DFT results

- rhombohedral MgCdSi2S6 in R3, rhombohedral: DFT-HSE06 calculated band gap 2.35 eV
- tetragonal Cs2VCl4 in I4/mmm, tetragonal: DFT-HSE06 calculated band gap 4.07 eV
- trigonal Sn2TiS3Se3 in P3m1, trigonal: PBEsol+DMFT calculated band gap 0.42 eV
- NiTi4S8 in R-3m: DFT-HSE06 calculated band gap 0.00 eV
- monoclinic LiHgPuO5 in C2/c, monoclinic: DFT-HSE06 calculated band gap 2.54 eV
- cubic ZnCr2O4 in Fd-3m, cubic, on the r2SCAN+U structure: HISS calculated band gap 5.90 eV
- Na3MoO4Cl in P4/nmm, on the r2SCAN structure: HLE17 calculated band gap 4.36 eV
- Pd3S in Cmcm, -3% uniaxial strain along [100]: DFT-HSE06 calculated band gap 0.00 eV
- 33R-SiC in R3m, rhombohedral, start: r²SCAN: GW (G₀W₀@r2SCAN) calculated band gap 3.66 eV; vs experiment: band gap = 3.0 eV (33R)
- cubic Ir2CuAl in Fm-3m, cubic: DFT-PBEsol calculated band gap 0.00 eV
- monoclinic Ba2GaGeAs in P21/m, monoclinic: DFT-HSE06 calculated band gap 0.27 eV
- cubic ScIrCoGe in F-43m, cubic, at 20 GPa: SCAN calculated band gap 0.00 eV
- monoclinic BP3O6N2 in C2, monoclinic: an optimally tuned hybrid calculated band gap 9.10 eV
- monoclinic SbAsSe3 in P21/m, monoclinic: r2SCAN+rVV10 calculated band gap 0.34 eV
- trigonal Sr5V3O13 in P-3, trigonal: DFT-HSE06 calculated band gap 3.83 eV
- monoclinic Ag3RuI2F6 in C2/m, monoclinic: DFT-r2SCAN calculated band gap 0.33 eV
- rhombohedral ZnSnP2 in R3m, rhombohedral: AM05 calculated band gap 0.00 eV; vs experiment: ZnSnP2 (chalcopyrite, I-42d): band gap = 1.64 eV (photoelectrochemical measurement)
- CuPS3 in P42/mnm: DFT-HSE06 calculated band gap 2.24 eV; vs experiment: band gap = 2.2 eV (298 K, UV-vis diffuse reflectance)
- Cu2HgSnTe1.5S2.5 in I-42m, tetragonal, disordered solid solution: DFT-HSE06 calculated band gap 0.46 eV
- hexagonal Y4AuN3 in P63/mmc, hexagonal: DFT-HSE06 calculated band gap 0.00 eV
- orthorhombic SrMgAl4 in Cmmm, orthorhombic: HISS calculated band gap 0.00 eV
- monoclinic CdAlSiN3 in P21, monoclinic, +3% biaxial strain in the (100) plane: DFT-HSE06 calculated band gap 3.10 eV
- sulvanite-type Cu3NbTe4: DFT-HSE06 calculated band gap 1.58 eV
- MgCoSnO4 in Imma: DFT-HSE06 calculated band gap 2.88 eV
- Y6GeTe3S2 in C2/m: DFT-HSE06 calculated band gap 0.00 eV
- GaAs: HSE06+D3 calculated band gap 1.61 eV; vs experiment: band gap = 1.42 eV (zincblende, 300 K, spectroscopic ellipsometry)
- orthorhombic Tl3VO4 in Imm2, orthorhombic: DFT-HSE06 calculated band gap 3.37 eV
- trigonal MgThUO6 in P-31c, trigonal: DFT-HSE06 calculated band gap 3.74 eV
- trigonal SrRu2O6 in P-31m, trigonal: DFT-HSE06 calculated band gap 2.35 eV; vs experiment: band gap = 0.4 eV (single crystal, 10 K, Ru L3 RIXS)
- rhombohedral Cu3Ni3S8 in R-3m, rhombohedral: DFT-r2SCAN calculated band gap 0.00 eV
- 1T-TaS2 in P-3m1, trigonal: rev-vdW-DF2 calculated band gap 0.00 eV
- tetragonal ordered ScMg0.5Zn0.5 in P4/mmm, tetragonal: DFT-r2SCAN calculated band gap 0.00 eV